Calculated properties

double perovskite NdSr₂SbO₆ by r2SCAN shifted to the HSE06 gap -> long-wavelength refractive index 1.88, high-frequency dielectric constant 3.54, n at 589 nm 1.91, long-wavelength Δn 0.013, optical birefringence at 589 nm 0.014, Abbe number 45
Y3Ni2Si2 in Immm by r²SCAN -> average Y Bader charge 1.65 e, average Ni Bader charge -1.04 e, average Si Bader charge -1.43 e
Au₅Li₆Na in #71, (001)-oriented surface by r²SCAN -> γ_surf 0.61 J m-2
GaCo₄Ti₃ in #166 by r2SCAN with spin–orbit coupling -> μ₀M_spin 0.34 T
AlMo₄SiN₂ in #187 by HSE06 (remark: doubtful: it includes the strain energy of another functional's geometry) -> E_form -0.13 eV/atom
Mo₃V₂Nb in #12 by HISS -> calculated band gap 0.00 eV
SnCu₂Tl₂S₄ in #72 by HSE06 -> calculated minimum vertical gap between the valence and conduction bands 1.55 eV, calculated SOC-corrected band gap 0.91 eV, calculated spin-orbit-corrected direct band-gap energy 1.39 eV; vs observed: band gap = 1.4 eV (powder)
CaZnOS in P63mc, at 300 K by r²SCAN -> 3rd-order/2nd-order force ratio in percent for thermal displacements with classical statistics 21, 4ph percentage of the scattering rate of heat-carrying modes 9, wave-like tunneling share of κL in percent 2
PtTe₂, Ti substituting for Pt in a sheet, 1 of 12 replaced by WC (remark: doubtful: it includes the strain energy of another functional's geometry) -> substitutional energy -0.95 eV
Mo₀.₅Sn₀.₅O₂ in #136, random solid solution by HSE06 -> calculated band gap 1.08 eV
CdTbCsSe₃ in #63 by r²SCAN (remark: 4f moments left out) -> magnetization M 0.00 μB per atom
Rh₂LaSi₂ in #129 by r²SCAN -> E_form -1.08 eV/atom
BiLiSe₂ in #227 by r2SCAN+rVV10 -> absolute ratio of negative- to positive-Grüneisen mode contributions to thermal expansion at 300 K, calculated with r²SCAN 0.00 %, Eα² at 300 K (Young's modulus E, mean linear CTE α from dispersion-corrected r2SCAN) 50.8 J/(m³ K²)
Sn₂Mg₃Se₅ in #166, lattice fixed to that of Mg₃Zn₂Se₅ by r²SCAN (remark: doubtful: the gap is so narrow that the bands may be crossed or inverted) -> calculated direct band gap 0.759 eV
Cd5TeS4 in I-4m2, electrons by HSE06 with spin–orbit coupling -> peak thermoelectric power factor per relaxation time at 300 K 1.5 ×10¹⁰ W/(m K² s), peak thermoelectric power factor per relaxation time at 600 K 4.2 ×10¹⁰ W/(m K² s), peak thermoelectric power factor per relaxation time at 900 K 7.6 ×10¹⁰ W/(m K² s)
Ga2S3 in Cmc21, at 600 K by r2SCAN+rVV10 -> κ_lat (c axis) 2.2 W/(m K)